Experimental results

When VSe2 (P-3m1, Z = 1, X-ray diffraction) is measured, the unit-cell volume is 59.69 Å³, or 19.90 Å³ per atom.
When AgCl (chlorargyrite, rock salt, Fm-3m, Z = 4, 299 K, X-ray diffraction) is measured, the unit-cell volume is 170.9 Å³, or 21.36 Å³ per atom.
Researchers measured TmVO4 (I41/amd, Z = 4) and found that its unit-cell volume is 313 Å³, or 13.04 Å³ per atom.
When Bi (rhombohedral, R-3m, hexagonal axes, 6 atoms per cell, 298 K) is measured, the unit-cell volume is 212.3 Å³, or 35.38 Å³ per atom.
Researchers measured Nd3Te4 (Th3P4 type, I-43d, Z = 4) and found that its unit-cell volume is 838.6 Å³, or 29.95 Å³ per atom.
Researchers measured CeAl20V2 (Fd-3m, 184 atoms per cell, 298 K, diffraction) and found that its unit-cell volume is 3085 Å³, or 16.77 Å³ per atom.
When Co2P2H4CO7 (C2/c, 128 atoms per cell, 293 K, diffraction) is measured, the unit-cell volume is 1325 Å³, or 10.36 Å³ per atom.
Researchers measured KLiTe (P4/nmm, 6 atoms per cell, diffraction) and found that its unit-cell volume is 180.7 Å³, or 30.12 Å³ per atom.
When Tl4SnS3 (P4/ncc, 32 atoms per cell, X-ray diffraction) is measured, the unit-cell volume is 872.3 Å³, or 27.26 Å³ per atom.
Researchers measured TaN (P-62m, 6 atoms per cell, powder, diffraction) and found that its unit-cell volume is 68.06 Å³, or 11.34 Å³ per atom.
Researchers measured KO2 (tetragonal CaC2 type, I4/mmm, 6 atoms per cell, 298 K) and found that its unit-cell volume is 109 Å³, or 18.16 Å³ per atom.
When K3Na(FeO4)2 (glaserite type, P-3m1, Z = 1, powder X-ray diffraction) is measured, the unit-cell volume is 221.8 Å³, or 15.84 Å³ per atom.
Researchers measured Ti2FeRu4RhB2 (P4/mbm, 20 atoms per cell, 298 K) and found that its unit-cell volume is 248.5 Å³, or 12.43 Å³ per atom.
Researchers measured Rb2Ge4O9 (P-3c1, 90 atoms per cell, 295 K, diffraction) and found that its unit-cell volume is 1252 Å³, or 13.91 Å³ per atom.
Researchers measured NdAuAl4Ge2 (rhombohedral, triangular Nd layers, R-3m, hexagonal axes, Z = 3, single crystal, hexagonal setting, X-ray diffraction) and found that its unit-cell volume is 485 Å³, or 20.21 Å³ per atom.
When Na4BeAlSi4O12Cl (beryllosodalite, tetragonal, I-4, 46 atoms per cell) is measured, the unit-cell volume is 649.5 Å³, or 14.12 Å³ per atom.
Researchers measured C3H5O4N9 (P21/m, Z = 2, 296 K, diffraction) and found that its unit-cell volume is 413.6 Å³, or 9.85 Å³ per atom.
Researchers measured Gd3Sc2Ga3O12 (garnet, Ia-3d, Z = 8, powder X-ray diffraction) and found that its unit-cell volume is 1979 Å³, or 12.37 Å³ per atom.
Researchers measured BN (h-BN, P63/mmc, 4 atoms per cell, 298 K, X-ray structural analysis) and found that its unit-cell volume is 36.16 Å³, or 9.04 Å³ per atom.
Researchers measured NbSe2 (1T, P-3m1, Z = 1) and found that its unit-cell volume is 67.88 Å³, or 22.63 Å³ per atom.
When Bi3Se4 (R-3m, hexagonal axes, 21 atoms per cell, powder XRD) is measured, the unit-cell volume is 626 Å³, or 29.81 Å³ per atom.
Researchers measured V2Cu5O10 (P21/c, 68 atoms per cell, diffraction) and found that its unit-cell volume is 781.8 Å³, or 11.50 Å³ per atom.
When KZnCO3F (P-6c2, 14 atoms per cell) is measured, the unit-cell volume is 182.2 Å³, or 13.02 Å³ per atom.
When Sm2Au5F21 (P41212, Z = 4, diffraction) is measured, the unit-cell volume is 1736 Å³, or 15.50 Å³ per atom.